hybrid DFT (HSE06) gives AgAuInGaO4 (space group Pmma, orthorhombic) a magnetic moment of 0.00 μB per atom.
r²SCAN+rVV10 gives C22H30CuN4O14S2 (space group P-1) a magnetic moment of 0.01 μB per atom.
DFT (r2SCAN) gives K3Pt2O4 (space group Cmcm, orthorhombic) a magnetic moment of 0.11 μB per atom.
DFT (r2SCAN) predicts that Rh2CoSn (space group I4/mmm, tetragonal) has a magnetic moment of 0.69 μB per atom. As measured, Rh2CoSn (I4/mmm) has a saturation moment per atom of 0.61 μB.
DFT (r2SCAN) gives Heusler Au2MnAl a magnetic moment of 1.03 μB per atom. As measured, it has a saturation moment per atom of 1.05 μB (L2_1).
DFT-PBEsol gives alpha-Co (space group P6_3/mmc, hexagonal) a magnetic moment of 1.57 μB per atom. Measurements on it find a saturation moment per atom of 1.72 μB (bulk).
DFT (r2SCAN) predicts that NpAm2O6 (space group P-3m1, trigonal) has a magnetic moment of 1.44 μB per atom.
hybrid DFT (HSE06) predicts that ordered Ga0.5Al0.5As0.5P0.5 (space group I2_12_12_1, orthorhombic) has a magnetic moment of 0.00 μB per atom.
r²SCAN+U gives SrFe2O5 (space group C2/m, monoclinic) (remark: the magnetic order is undecided) a magnetic moment of 0.00 μB per atom.
DFT (r2SCAN) gives NbMn2Pt3 (space group P4/mmm, tetragonal) a magnetic moment of 0.00 μB per atom.
DFT-PBEsol predicts that BaOsO3 (space group Pm-3m) has a magnetic moment of 0.15 μB per atom.
DFT (r2SCAN) gives WFe3Pd12 (space group P4/mmm, tetragonal) a magnetic moment of 0.00 μB per atom.
DFT (r2SCAN) gives KY(CO3)2 (space group C2/c, monoclinic) a magnetic moment of 0.00 μB per atom.
DFT (r2SCAN) predicts that GdCo5P3 (space group Pnma, orthorhombic) has a magnetic moment of 0.00 μB per atom.
HSE06+D3 gives CsNbB2O6 (space group Pmn2_1, orthorhombic) a magnetic moment of 0.00 μB per atom.
r²SCAN+rVV10 gives Sr13Pd2 (space group P-1, triclinic) a magnetic moment of 0.10 μB per atom.
DFT (r2SCAN) gives VPdPt2 (space group P4/mmm) a magnetic moment of 0.33 μB per atom.
HSE06+D3 predicts that Er2SeS2 (space group Immm) (remark: 4f moments left out) has a magnetic moment of 0.00 μB per atom.
r²SCAN+rVV10 predicts that Tl3Ce3NpSe8 (space group R-3m) has a magnetic moment of 0.40 μB per atom.
DFT (r2SCAN) gives YbPdF4 (space group I4/mcm, tetragonal) a magnetic moment of 0.00 μB per atom.
DFT (r2SCAN) predicts that Mg2MnRh9 (space group P4/mmm, tetragonal) has a magnetic moment of 0.27 μB per atom.
DFT (r2SCAN) predicts that D03 Fe3Si has a magnetic moment of 1.64 μB per atom. When it is measured, the saturation moment per atom is 1.15 μB (D0_3, polycrystal, 300 K, MPMS magnetometry).
DFT (LDA) gives V2SSe3 (space group Pmn21) (on the lattice of Sn2SSe3) a magnetic moment of 0.38 μB per atom.
HSE06+D3 gives α-TeO2 a magnetic moment of 0.00 μB per atom.
r²SCAN+rVV10 predicts that chalcopyrite Ga0.5Al0.5As has a magnetic moment of 0.00 μB per atom.
r²SCAN+rVV10 predicts that Ge7OsTe16 (space group I-4) has a magnetic moment of 0.00 μB per atom.
DFT (r2SCAN) gives Ti4V4N7 (space group I4/mmm) a magnetic moment of 0.00 μB per atom.
DFT (r2SCAN) predicts that Ca2Co2Si2C (space group C2/m) has a magnetic moment of 0.00 μB per atom.
DFT (r2SCAN) predicts that rock-salt ZrB (space group Fm-3m) has a magnetic moment of 0.00 μB per atom.
r²SCAN+U predicts that MgVP4O12 (space group C2/c) has a magnetic moment of 0.17 μB per atom.
DFT (r2SCAN) predicts that CaCuAl4 (space group Cmcm, orthorhombic) has a magnetic moment of 0.00 μB per atom.
DFT (r2SCAN) gives Hf2CN (space group P4/mmm, tetragonal) a magnetic moment of 0.00 μB per atom.